Simulation summary

When NaAlP₂S₆ in Fdd2 is calculated with r2SCAN, the volume is 23.6 Å³ per atom.
We ran r²SCAN+rVV10 on strontium orthostannate in P2₁/m and found that its volume is 17.5 Å³ per atom.
When NbVO4 in Pmc21 is calculated with PBEsol, the volume is 11.8 Å³ per atom.
We ran HSE06 on antifluorite lithium oxide and found that its volume is 7.9 Å³ per atom. Experimentally, it has a volume of 8.26 Å³/atom (diffraction).
We ran r2SCAN on β-VO(PO4) in Pnma and found that its volume is 11.9 Å³ per atom. When it is measured, the volume is 11.87 Å³/atom (diffraction).
We ran r2SCAN on Ca3Ni2Pd7 in R-3m and found that its volume is 17.6 Å³ per atom.
We ran BEEF-vdW on B11 TiAg (ε_[110] = +1.6%, uniaxial) and found that its volume is 17.8 Å³ per atom. When unstrained TiAg (P4/mmm) is measured, the volume is 17.17 Å³/atom (diffraction).
We ran r2SCAN on Mg₅RhCu in Cmcm and found that its volume is 18.6 Å³ per atom.
We ran r2SCAN on CuAu in P-3m1 and found that its volume is 14.9 Å³ per atom. In experiments on CuAu (P4/mmm), the volume is 14.39 Å³/atom (diffraction).
When Ta₅Ge₃ in I4/mcm is calculated with r2SCAN, the volume is 16.5 Å³ per atom.
When Cs₂N₂Br in C2/m is calculated with r²SCAN+rVV10, the volume is 33.8 Å³ per atom.
We ran PBEsol on AuCu3-type YSn₃ in Pm3̄m and found that its volume is 25.1 Å³ per atom.